DFT results

Pd4Sn (P2/m) was studied in DFT-PBEsol, where its V/N equals 17.0 A^3/atom. Holes in tetragonal AgCdCuSiTe4 (I-4) was studied in r²SCAN + spin-orbit coupling (remark: The undoped crystal's own electrons and holes change the coefficient by 10 μV/K or more up to 10¹⁸ per cm³ at 600 K and up to 10¹⁹ at 900 K, and the second set's often at heavier doping and lower temperature too. Those values, of which some even have their sign reversed, hang on the gap, and on giving electrons and holes the same relaxation time. r2SCAN usually makes a gap too narrow. HSE06 gives these bands a gap of 0.96 eV), where its Seebeck coefficient α for a doping density of 1e+18/cm³ at 600 K equals 505 μV K⁻¹, its Seebeck coefficient α for a doping density of 1e+19/cm³ at 600 K equals 355 μV K⁻¹, its Seebeck coefficient α for a doping density of 1e+20/cm³ at 600 K equals 177 μV K⁻¹ and its Seebeck coefficient α for a doping density of 1e+21/cm³ at 600 K equals 76 μV K⁻¹. LiNiPaO4 (Imma) was studied in DFT-HSE06, where its computed band-gap energy equals 4.60 eV. Sr2CoMoO6 (P-1) was studied in r²SCAN+U, where its total magnetic moment per atom equals 0.00 Bohr magnetons per atom. The (01-18) surface of rhombohedral I4Rb3Tl (R-3m) was studied in r²SCAN+rVV10, where its E_surf equals 0.15 J m⁻². orthorhombic Au2LaNi (Cmcm) was studied in DFT-r2SCAN, where its La 5d partial density of states at the Fermi level per eV per La atom equals 0.58, its La 4f partial density of states at the Fermi level per eV per La atom equals 0.089, its Ni 3d partial density of states at the Fermi level per eV per Ni atom equals 0.60 and its Au 5d partial density of states at the Fermi level per eV per Au atom equals 0.071. Within r²SCAN + spin-orbit coupling, electron carriers in tellurite (tellurium(IV) oxide) is found to have a (S²σ/τ)_max at T = 300 K of 6.9 ×10¹⁰ W/(m K² s), a (S²σ/τ)_max at T = 600 K of 20 ×10¹⁰ W/(m K² s) and a (S²σ/τ)_max at T = 900 K of 35 ×10¹⁰ W/(m K² s). Within DFT-r2SCAN, trigonal CaIrO6Sc (P-31c) is found to have a modulus of the scandium nuclear quadrupole coupling e²Qq/h of 8.10 MHz, a highest Sc NQR frequency of 1.74 MHz, an EFG V_zz (O) of 5.86 ×10²¹ V/m², a quadrupole asymmetry parameter for oxygen of 0.57, a modulus of the oxygen nuclear quadrupole coupling e²Qq/h of 3.62 MHz and a highest O NQR frequency of 1.03 MHz. A Se-site vacancy in 3R-molybdenum(IV) selenide (site 3a at 0 0 0.42) was studied in r²SCAN+rVV10 with HSE06 band edges, where its N_unpaired (q = 0) equals 0.00, its N_unpaired (q = -1) equals 1 and its N_unpaired (q = -2) equals 2. orthorhombic HfMoN2 (Pmmn) was studied in PET-OMat-S (machine-learned potential), where its lowest optical phonon frequency at Γ (imaginary shown as negative) equals -146.0 1/cm. Within DFT-r2SCAN, tetragonal Ba2Cu3LiSb4 (P-4m2) is found to have a bare Drude plasma energy of 4.34 eV, a minimum unscreened plasma energy over polarizations of 2.18 eV, a lowest plasmon excitation energy of 12.28 eV, a solar energy absorption of an opaque layer of 52 %, a daylight transmission at 10 nm thickness of 45 % and a spectral width of the hyperbolic regime of 0.23 eV. orthorhombic CoO8RuSr4 (Cmmm) was studied in r²SCAN+U, where its spacing between the uppermost valence band and the next one of like spin equals 0.23 eV. rhombohedral SbSe3Si (R-3) was studied in r²SCAN+rVV10, where its shear modulus of elasticity equals 15 GPa and its Young's modulus E equals 38 GPa. Within r²SCAN+rVV10, trigonal BaMg2P2(0001) deposited on orthorhombic AlGaN2(100) [wurtzite (11-20)] is found to have a work of separation of 1.67 J m⁻², a shortest film–substrate distance of 2.00 angstrom and an interface dipole (ID) of -1.73 eV. ScZrAu4 (P4/mmm) was studied in DFT-r2SCAN, where its ρ × λ (worst axis) equals 86.1 ×10⁻¹⁶ Ω m². Te on the Zn site in cubic ordered Cd0.75Zn0.25Te (P-43m) (in the growth that favours it most) was studied in r²SCAN+rVV10 with HSE06 band edges, where its formation energy in the +3 charge state with the Fermi level at the valence band maximum equals 1.69 eV, its formation energy in the +2 charge state with the Fermi level at the valence band maximum equals 0.91 eV, its formation energy in the +1 charge state with the Fermi level at the valence band maximum equals 1.06 eV, its formation energy in the 0 charge state with the Fermi level at the valence band maximum equals 1.49 eV, its formation energy in the -1 charge state with the Fermi level at the valence band maximum equals 2.78 eV and its formation energy in the -2 charge state with the Fermi level at the valence band maximum equals 4.26 eV. orthorhombic Ga2GeO5 (Pnnm) was studied in DFT-r2SCAN, where its energy above the convex hull equals 14 meV/atom, its E_coh equals 4.94 eV/atom and its density equals 4.94 g/cm^3. Measurements on it find a density of 4.98 g/cm³. Within HSEsol, hexagonal Ga2PdRuTi2 (P-6m2) (at 12 GPa) is found to have a lowest optical phonon frequency at Γ (imaginary shown as negative) of 28.12 1/cm. Within DFT-r2SCAN, hexagonal Ge3LaV (P63/mmc) is found to have a root-mean-square displacement of La along one axis at 298 K of 0.080 angstrom, a root-mean-square displacement of V along one axis at 298 K of 0.071 angstrom and a root-mean-square displacement of Ge along one axis at 298 K of 0.077 angstrom. monoclinic lanthanum orthovanadate was studied in PBE0, where its computed minimum vertical gap between the valence and conduction bands equals 6.15 eV. cubic SnTi3 (Pm-3m) was studied in WC (remark: doubtful: the average over energy may be far from the value at the Fermi level itself, and can even change the other way), where its electronic density of states near the Fermi level (within about 0.2 eV) equals 1.496 states/eV per atom. Within DFT-r2SCAN, Sc12Fe6Sn (Im-3) is found to have an average Bader volume of Sc of 14.5 Å3, an average Bader volume of Fe of 26.0 Å3 and an average Bader volume of Sn of 42.7 Å3. tetragonal FeRuV4 (P4/mmm) was studied in DFT-r2SCAN, where its average Bader volume of V equals 11.3 Å3, its average Bader volume of Fe equals 14.8 Å3 and its average Bader volume of Ru equals 18.1 Å3. Within DFT-r2SCAN, rhombohedral zinc(II) oxide (ZnO) (R3m) is found to have a shear modulus of elasticity of 41.6 GPa, a Young's modulus E of 114 GPa, a Poisson coefficient of 0.37, a density of 5.73 g/cm^3, a bulk modulus under hydrostatic loading of 150 GPa and a universal anisotropy index A^U of 0.60. Experimentally, ZnO (P63mc) has a shear modulus of 44.2 GPa and a Young's modulus of 123.5 GPa (ceramic, pore-free). Experimentally, ZnO (hexagonal, P63mc) has a Poisson's ratio of 0.358 (293 K, polycrystal average from single-crystal data) and a bulk modulus of 143 GPa (polycrystal, 293 K). Experimentally, ZnO (phase not stated) has a density of 5606 kg/m³, or 5.606 g/cm³ (hexagonal). Within DFT-r2SCAN, tetragonal AsSeY2 (P4/mmm) is found to have a ρ × λ (worst axis) of 18.2 ×10⁻¹⁶ Ω m². tetragonal MgSiV (P4/nmm) (at 4 GPa) was studied in PBEsol+DMFT, where its max. long-lived d moment (PM state) equals 0.252 μB, its maximum instantaneous local moment of a d shell equals 1.886 μB and its quasi-particle mass in units of the bare band mass equals 1.300. SrMg9Ir2 (I41/amd) was studied in DFT-r2SCAN (remark: metallic, and in good metals electrons carry most of the heat), where its B/G ratio equals 1.82, its longitudinal sound velocity v_L equals 4.53 km s⁻¹, its transverse sound velocity equals 2.55 km s⁻¹, its v_m equals 2.84 km s⁻¹, its T_D equals 304 K and its lower limit of lattice thermal conductivity equals 0.69 W/(m·K). Within PET-OMAD-S (machine-learned potential), tetragonal Bi4Pt4Ti3 (I-42m) is found to have a compression modulus of 110 GPa. rhombohedral AlAs3PSb3 (R3m) was studied in DFT-r2SCAN (remark: doubtful: it relaxed to a cell whose proportions differ from the given one's by over 8%), where its heat of formation equals 0.01 eV/atom. C24H28N2O4 (C2/c) was studied in r²SCAN+rVV10, where its V/N equals 8.9 A^3/atom. In experiments on it, the volume is 9.47 Å³/atom (173 K, diffraction). Within DFT-r2SCAN, orthorhombic CaIn6Mg5 (Immm) is found to have a plasma frequency of 6.92 eV, a √⟨v_F²⟩ of 10.6 ×10⁵ m/s, a figure of merit ρ_0λ of 11.5 ×10⁻¹⁶ Ω m², a plasma frequency along the direction where it is lowest of 6.62 eV, a largest principal plasma frequency of 7.16 eV and an electrical resistivity times electron mean free path (ρ·λ) for transport along the best axis of 10.9 ×10⁻¹⁶ Ω m². trigonal CaSr2Te3 (P-3m1) was studied in r²SCAN+rVV10, where its modulus of the calcium nuclear quadrupole coupling e²Qq/h equals 0.230 MHz and its highest Ca NQR frequency equals 0.049 MHz.